DFT results

[HSE06 with spin–orbit coupling] In0.4375Ga0.5625As0.0625P0.9375/GaAs1−xSbx (x = 0.3125) heterojunction, strained to GaAs (001): barrier height for electrons going from In0.4375Ga0.5625As0.0625P0.9375 to GaAs0.6875Sb0.3125 = -0.0911 eV, barrier height for holes going from In0.4375Ga0.5625As0.0625P0.9375 to GaAs0.6875Sb0.3125 = -0.882 eV, calculated bandgap of In0.4375Ga0.5625As0.0625P0.9375 = 1.88 eV, calculated bandgap of GaAs0.6875Sb0.3125 = 0.909 eV
[G0W0+BSE] Sr2Bi2O7 [C2/m, #12]: lowest direct exciton binding energy = 1.068 eV, optical gap (lowest bright exciton) = 2.803 eV, refractive index at λ = 589 nm from the Bethe–Salpeter equation = 2.037
[DFT (r2SCAN)] LuTaO4 [I41/a]: number of 5d electrons per lutetium atom in filled states = 1.1, VBM-referenced center of mass of the occupied Lu 5d partial DOS = -3.12 eV, number of 4f electrons per lutetium atom in filled states = 14, VBM-referenced center of mass of the occupied Lu 4f partial DOS = -1.57 eV, number of 5d electrons per tantalum atom in filled states = 2.4, VBM-referenced center of mass of the occupied Ta 5d partial DOS = -3.53 eV
[DFT (r2SCAN)] MgCuAs [Pnma, #62]: energy above the ground-state hull = 18 meV per atom, atomisation energy per atom = 3.25 eV/atom, density = 5.53 g/cm^3
[hybrid DFT (HSE06)] Y2AgSn [Fm-3m]: volume per atom = 25.1 A^3/atom
[DFT (r2SCAN)] W5RuIr6 [Immm, #71]: calculated energy gap = 0.00 eV
[r2SCAN+rVV10 with HSE06 band edges] rock-salt LiH (100)/cubic LuNiSb (100): barrier height for holes going from LiH to LuNiSb = -2.78 eV, barrier height for electrons going from LuNiSb to LiH = 0.84 eV
[r2SCAN with HSE06 band edges] Al3O3N [R-3m, #166], carbon dopant on an oxygen site (CO), at the allowed chemical potentials that minimize its formation energy (remark: further charges may be stable): defect formation energy with E_F halfway between the VBM and CBM = 3.70 eV
[rev-vdW-DF2] Sn2InSbTe5 [P2_1, #4], two-dimensional structure, 2-layer-thick film: surface ionization potential (IP) = 4.51 eV
[hybrid DFT (HSE06)] ScGa3N4 [Cm], N on Ga's site, site 2a at 0.5 0 0.49 (remark: further charges may be stable): (+/2+) level relative to the valence band maximum = 1.36 eV, (+/2+) level's depth below the conduction band minimum = 2.03 eV, (0/+) level relative to the valence band maximum = 1.64 eV, (0/+) level's depth below the conduction band minimum = 1.74 eV, (−/0) level relative to the valence band maximum = 2.42 eV, (−/0) level's depth below the conduction band minimum = 0.97 eV
[DFT (r2SCAN)] Hf3Fe2 [P4/mmm]: N(E_F) = 0.58 per eV per atom
[r2SCAN with HSE06 band edges] PtGa2 on GaN(000-1) (remark: this method failed its lab check): barrier height Φ_Bn = 1.42 eV, barrier height Φ_Bp = 1.73 eV
[DFT-PBEsol] FeCo4Pt [F-43m, #216], keeping the NbCo4Pt lattice: magnetic moment per atom = 1.70 μ_B/atom
[DFT (r2SCAN)] PdAuZn [Cm], -1.5% biaxial strain in the (001) plane: volume per atom = 15.1 A^3/atom
[DFT (r2SCAN)] BaYbAgS3 [C2/m]: absolute local spin moment on Yb including SOC = 0.55 μ_B
[DFT (r2SCAN)] CdUO4 [R-3m, #166]: incompressibility = 170 GPa
[DFT (r2SCAN)] SrMnTa2N4 [Cmcm, #63]: number of 3d electrons per manganese atom in filled states = 5.5, occupied Mn 3d band center relative to the Fermi level = -3.26 eV, number of 5d electrons per tantalum atom in filled states = 3.1, occupied Ta 5d band center relative to the Fermi level = -4.64 eV, number of 2p electrons per nitrogen atom in filled states = 4.3, occupied N 2p band center relative to the Fermi level = -5.27 eV
[DFT (r2SCAN)] Zn6Se4TeS [C222]: electron band mass = 0.13 m_0
[r2SCAN+rVV10] wurtzite MgTe: formation energy per atom = -1.03 eV/atom; vs experiment: formation enthalpy = -208 kJ/mol, or -1.08 eV/atom (wurtzite (B4), 298 K)
[DFT (r2SCAN)] PdPuOTe2 [P4/nmm, #129]: volume per atom = 22.2 A^3/atom
[DFT (r2SCAN)] α-quartz SiO2 [P3221], C on O's site next to a vacancy of O (remark: the host may rearrange around C_O–v_O(+4); C_O–v_O(+4) may not be converged): pair binding energy (positive = bound) for (C_O–Vac_O)^4+ formed from C_O^2+ + Vac_O^2+ = -2.17 eV
[hybrid DFT (HSE06)] LiMn2O4 [C2/m, #12], (110) surface plane, terminated by a half layer of Mn, with Li beneath, from the bulk band edges: E_vac − E_CBM = 2.63 eV
[DFT (r2SCAN)] BaAuInO4 [P2_1/c, #14]: density = 7.59 g/cm^3, energy relative to competing phases = 48 meV per atom, atomisation energy per atom = 4.39 eV/atom
[DFT (r2SCAN)] Mo2GaC [P-6m2, #187], under +2.25% shear between [1-100] and [11-20]: calculated energy gap = 0.00 eV; vs experiment: unstrained Mo2GaC (P63/mmc): band gap = 0 eV (a metal, no gap)
[r2SCAN with HSE06 band edges] Sr2RhSbO6 [P2_1/c, #14], nitrogen dopant on an oxygen site (NO), Wyckoff position 4e at (0.32, 0.01, 0.26) (remark: further charges may be stable): zero-phonon line for hole capture in charge state -1 = 1.69 eV, lattice relaxation energy for hole capture by the -1 charge state = 0.39 eV, mean energy of the phonons coupled to hole capture by a centre of charge -1 = 54 meV, lower limit of the Huang-Rhys parameter for hole capture at q = -1 = 7.2, ΔE_b (classical, nonradiative hole capture, q = -1) = 1.09 eV, peak photon energy emitted if hole capture by the -1 charge state is radiative = 1.30 eV
[DFT (r2SCAN)] chalcopyrite CuBS2, +0.5% uniaxial deformation along [110] (remark: without LO-TO splitting): top zone-centre optical mode = 654 cm-1
[Meep, on r2SCAN] Nb5GaSn2 [I4/mcm, #140]: dense L/S contrast of the mask = 96.1 %, mask's best-focus shift between two pitches = 5.3 nm
[r2SCAN+U] CsPuO4 [P2_1/c, #14]: formation energy per atom = -2.35 eV/atom
[DFT (r2SCAN)] Zr3Pt2CuAl3 [P-62m, #189]: interband contribution to ε_2 at 3 eV = 12, interband contribution to ε_2 at 5 eV = 11
[r2SCAN+rVV10] Na3Ac2UTe6 [C2/m, #12]: actinium electric field gradient (V_zz) = 3.67 ×10²¹ V/m², EFG asymmetry parameter η at the Ac site = 0.43
[DFT (r2SCAN)] Na3LiFeH6 [R-3m, #166]: energy above the ground-state hull = 19 meV per atom, atomisation energy per atom = 2.40 eV/atom, density = 1.80 g/cm^3
[DFT (r2SCAN)] ordered CdSe0.2Te0.8 [I-4m2, #119], (100) surface plane, 9.1 Å slab: calculated minimum vertical band gap = 1.720 eV; vs experiment: bulk CdSe0.2Te0.8 (alloy, F-43m): band gap = 1.43 eV (photoluminescence)